DFT-PBEsol predicts that CsKLi4AsP (space group Pmm2) (on the lattice of CsRbLi4AsP) has a lowest zone-centre optic mode frequency (negative when imaginary) of 47.41 cm-1.
hybrid DFT (HSE06) gives tetragonal LaBi2O4Br (space group P4/mmm) a lowest zone-centre optic mode frequency (negative when imaginary) of 49.73 cm-1.
DFT-PBEsol predicts that Zr2Mg (space group I4/mmm) has a lowest zone-centre optic mode frequency (negative when imaginary) of 119.6 cm-1, a phonon resistivity ρph perpendicular to c at room temperature of 23.96 micro-ohm cm, a ρc (phonon-limited, 300 K) of 35.17 micro-ohm cm, an EPC constant λ of 0.368 and an electronic mean free path at room temperature of 6.540 nm.
rVV10 predicts that CO2 (space group P42/mnm) (at 6 GPa) has a lowest zone-centre optic mode frequency (negative when imaginary) of 157.2 cm-1.
DFT (r2SCAN) predicts that α-PbO2-type GeO2 (+0.75% (001) biaxial strain) has a lowest zone-centre optic mode frequency (negative when imaginary) of 195.5 cm-1, a mean high-frequency relative permittivity of 4.140 and an orientationally averaged refractive index in the long-wavelength limit of 2.035. In the lab, unstrained GeO2 (P42/mnm) shows an electronic permittivity of 4.4 (along c). In the lab, unstrained GeO2 (quartz, P3121) shows a refractive index of 1.735.
DFT (r2SCAN) predicts that L12 TaRh3 (sheared by +4.5% between the [110] and [001] axes) has a lowest zone-centre optic mode frequency (negative when imaginary) of 107.0 cm-1.
DFT-PBEsol gives triclinic ZnYGaSe2STe (space group P1) a lowest zone-centre optic mode frequency (negative when imaginary) of 44.35 cm-1.
PET-OMAD-S+D3(BJ) (machine-learned potential) gives trigonal Zr2SnS5Se (space group P3m1) (under an applied pressure of 1 GPa) a lowest zone-centre optic mode frequency (negative when imaginary) of 36.09 cm-1.
hybrid DFT (HSE06) predicts that orthorhombic niobium titanium silicide (NbTiSi2) (space group Amm2) has a lowest zone-centre optic mode frequency (negative when imaginary) of 173.4 cm-1.
MACE-MPA-0 (machine-learned potential) predicts that Zr2PdNi3Al2 (space group P3m1) has a lowest zone-centre optic mode frequency (negative when imaginary) of 100.5 cm-1.
MACE-MPA-0 (machine-learned potential) gives Sc3C2 (space group P-3m1) (at 10 GPa) (remark: doubtful: it relaxed to a cell whose proportions differ from the given one's by over 8%) a lowest zone-centre optic mode frequency (negative when imaginary) of 156.7 cm-1.
DFT-PBEsol predicts that cubic strontium silicide (SrSi2) (space group P4332) has a lowest zone-centre optic mode frequency (negative when imaginary) of 62.00 cm-1.
r2SCAN+D4 gives orthorhombic strontium oxide (SrO3) (space group Aea2) a lowest zone-centre optic mode frequency (negative when imaginary) of 63.38 cm-1, a mean high-frequency relative permittivity of 2.869 and an orientationally averaged refractive index in the long-wavelength limit of 1.694.
HISS predicts that trigonal zirconium oxide (Zr2O) (space group P-3m1) has a lowest zone-centre optic mode frequency (negative when imaginary) of 136.0 cm-1.
DFT-PBEsol predicts that scheelite-type KTcO4 (space group I41/a) (-1.6% biaxial strain in the (001) plane) has a lowest zone-centre optic mode frequency (negative when imaginary) of 61.89 cm-1, a mean high-frequency relative permittivity of 2.860, an orientationally averaged refractive index in the long-wavelength limit of 1.691 and a birefringence (ne − no) of 0.048.
DFT-PBEsol gives rhombohedral In4BP2As3 (space group R3m) a lowest zone-centre optic mode frequency (negative when imaginary) of 32.54 cm-1.
rVV10 gives Sr3Bi2Se6 (space group R-3m) (-1.5% uniaxial strain along [1-100]) a lowest zone-centre optic mode frequency (negative when imaginary) of 23.88 cm-1.
rVV10 predicts that rhombohedral TaBS (space group R-3m) has a lowest zone-centre optic mode frequency (negative when imaginary) of 105.1 cm-1.
r2SCAN+D3(BJ) predicts that 3R-WS2 (+1.5% (0001) biaxial strain) has a lowest zone-centre optic mode frequency (negative when imaginary) of 295.2 cm-1, an average κL at room temperature of 116.1 W m⁻¹ K⁻¹, a phonon thermal conductivity κph in the plane normal to c at room temperature of 172.2 W m⁻¹ K⁻¹, a lattice thermal conductivity κL along c at room temperature of 3.825 W m⁻¹ K⁻¹ and a Tr(κL)/3 at room temperature with zero isotopic mass variance of 157.4 W m⁻¹ K⁻¹. As measured, unstrained WS2 (P63/mmc) has a thermal conductivity of 53 W/(m K) (bilayer), a thermal conductivity of 124 W/(m K) (in the basal plane, 295 K) and a thermal conductivity of 1.7 W/(m K) (along c, 295 K).
rVV10 predicts that cubic K2YO6I (space group Fm-3m) (+1% (001) biaxial strain) has a lowest zone-centre optic mode frequency (negative when imaginary) of 77.34 cm-1.
EAM (force field) predicts that trigonal Cu-Al compound Cu2Al3 (space group P-3m1) (sheared by +3.6% between the [11-20] and [0001] axes) has a lowest zone-centre optic mode frequency (negative when imaginary) of 173.0 cm-1.
SG4 gives tetragonal Zr-Cd-Ga compound ZrCdGa2 (space group P4/mmm) (under an applied pressure of 1.5 GPa) a lowest zone-centre optic mode frequency (negative when imaginary) of 116.9 cm-1.
PET-OMat-S (machine-learned potential) gives trigonal Ga6P5Sb (space group P3m1) a lowest zone-centre optic mode frequency (negative when imaginary) of 37.87 cm-1, an average κL at room temperature of 16.29 W m⁻¹ K⁻¹, a phonon thermal conductivity κph in the plane normal to c at room temperature of 20.72 W m⁻¹ K⁻¹, a lattice thermal conductivity κL along c at room temperature of 7.426 W m⁻¹ K⁻¹ and a Tr(κL)/3 at room temperature with zero isotopic mass variance of 16.86 W m⁻¹ K⁻¹.
DFT-PBEsol gives monoclinic Cu2GeS3 (space group Cc) (-0.75% biaxial strain in the (001) plane) a lowest zone-centre optic mode frequency (negative when imaginary) of 66.55 cm-1.